crystal & space group & case & method & remark & result & observed \\
\hline
Sc2InAl2N5 & I4/mmm & -2% uniaxial strain along [001] & r2SCAN meta-GGA & - & directionally averaged hole effective mass (harmonic mean) 0.398 mₑ & - \\
ordered Ga$_{1.5}$Al$_{0.5}$BN$_3$ & Cm & external pressure of 2.5 GPa & r2SCAN meta-GGA & doubtful & directionally averaged hole effective mass (harmonic mean) 0.724 mₑ & - \\
SnSi$_5$Ge$_6$ & C2 & under biaxial strain of +1% in the (010) plane & GGA-PBE & - & directionally averaged hole effective mass (harmonic mean) 0.081 mₑ; E(ε) − E(0) 1.831 meV atom⁻¹; average in-plane stress (σ$_{xx}$ + σ$_{yy}$)/2 (tensile > 0) 1.246 GPa & - \\
Hg$_2$CdSTe$_2$ & Imm2 & - & TASK & - & directionally averaged hole effective mass (harmonic mean) 0.126 mₑ & - \\
defect chalcopyrite CdGa$_2$S$_4$ & - & external pressure of 6 GPa & DFT-LDA & - & directionally averaged hole effective mass (harmonic mean) 0.356 mₑ & CdGa2S4 (I-4) at ambient pressure: hole mass = 0.59 m_e (single crystal, 10 K, analysis of measured exciton spectra) \\
GaAl2BN4 & I-42m & +1.6% biaxial strain in the (100) plane, other dimensions held & GGA-PBEsol & - & directionally averaged hole effective mass (harmonic mean) 0.573 mₑ; E(ε) − E(0) 7.085 meV atom⁻¹; average in-plane stress (σ$_{xx}$ + σ$_{yy}$)/2 (tensile > 0) 7.795 GPa & - \\
rhombohedral NaN$_3$ & - & - & r2SCAN meta-GGA & - & directionally averaged hole effective mass (harmonic mean) 2.119 mₑ & - \\
sphalerite ZnSe & - & - & GGA-PBEsol & - & directionally averaged hole effective mass (harmonic mean) 0.217 mₑ; G$_{VRH}$ 28.81 GPa; E$_{Hill}$ 75.36 GPa; single-crystal elastic constant C11 89.29 GPa; single-crystal elastic constant C12 53.43 GPa & hole mass = 0.6 m_e (density-of-states), shear modulus = 29 GPa (polycrystal, 298 K), Young's modulus = 70 GPa (CVD material), C11 = 85.9 GPa (298 K), C12 = 48.8 GPa (cubic ZnS structure) \\
ordered InP$_{0.25}$As$_{0.75}$ & Cm & - & r2SCAN meta-GGA & - & directionally averaged hole effective mass (harmonic mean) 0.076 mₑ & - \\
zinc-blende ZnS & F-43m & +2.4% biaxial strain in the (001) plane, other dimensions held & r2SCAN+D3(BJ) & - & directionally averaged hole effective mass (harmonic mean) 0.396 mₑ; E(ε) − E(0) 11.52 meV atom⁻¹; average in-plane stress (σ$_{xx}$ + σ$_{yy}$)/2 (tensile > 0) 3.790 GPa & unstrained ZnS (zincblende, F-43m): hole mass = 0.59 m_e (300 K) \\
SnMgO$_2$ & P2$_1$/m & - & r2SCAN meta-GGA & - & directionally averaged hole effective mass (harmonic mean) 1.259 mₑ & - \\
Ga2AlN3 & P3m1 & - & TPSS & - & directionally averaged hole effective mass (harmonic mean) 0.437 mₑ & - \\
MgZnSnO$_4$ & Imma & - & DFT-LDA & doubtful & directionally averaged hole effective mass (harmonic mean) 2.208 mₑ & - \\
Y$_2$SiGeO$_7$ & Cm & - & GGA-PBE & - & directionally averaged hole effective mass (harmonic mean) 2.982 mₑ & - \\
Ga$_5$AlP$_6$ & P3m1 & uniaxial strain ε = -0.5% along [1-100] & DFT-LDA & - & directionally averaged hole effective mass (harmonic mean) 0.249 mₑ & - \\
CdZnS2 & P-4m2 & - & DFT-LDA & - & directionally averaged hole effective mass (harmonic mean) 0.305 mₑ & - \\
Ga$_2$AlP$_2$Sb & I-4m2 & - & DFT-LDA & - & directionally averaged hole effective mass (harmonic mean) 0.164 mₑ & - \\
ordered Ge$_{0.5}$Si$_{2.5}$N$_4$ & R-3m & external pressure of 6 GPa & GFN1-xTB (tight binding) & doubtful & directionally averaged hole effective mass (harmonic mean) 3.148 mₑ & - \\
ordered Ge$_{0.5}$Si$_{0.5}$C & P-6m2 & uniaxial strain ε = -1% along [1-100] & r2SCAN+D3(BJ) & - & directionally averaged hole effective mass (harmonic mean) 0.541 mₑ; E(ε) − E(0) 2.320 meV atom⁻¹; uniaxial tensile stress (negative in compression) -4.533 GPa & - \\
Sb$_2$O$_3$ & Fd-3m & under biaxial strain of +0.5% in the (001) plane & r2SCAN+D3(BJ) & doubtful & directionally averaged hole effective mass (harmonic mean) 2.078 mₑ & - \\
ordered In$_{0.25}$Al$_{0.75}$Sb$_{0.5}$As$_{0.5}$ & P-4m2 & - & r2SCAN meta-GGA & - & directionally averaged hole effective mass (harmonic mean) 0.188 mₑ & - \\
antifluorite Li$_2$Te & - & +2.4% [111] uniaxial strain, lateral dimensions fixed & GGA-PBE & - & directionally averaged hole effective mass (harmonic mean) 0.481 mₑ; E(ε) − E(0) 1.970 meV atom⁻¹; uniaxial tensile stress (negative in compression) 1.232 GPa & - \\
ordered Mg$_{0.6}$Cd$_{0.4}$O & Immm & under biaxial strain of +3% in the (001) plane & GGA-PBEsol & - & directionally averaged hole effective mass (harmonic mean) 1.662 mₑ; E(ε) − E(0) 15.64 meV atom⁻¹; average in-plane stress (σ$_{xx}$ + σ$_{yy}$)/2 (tensile > 0) 7.461 GPa & - \\
CaCdC$_2$O$_6$ & R-3 & - & MS2 & - & directionally averaged hole effective mass (harmonic mean) 2.049 mₑ & - \\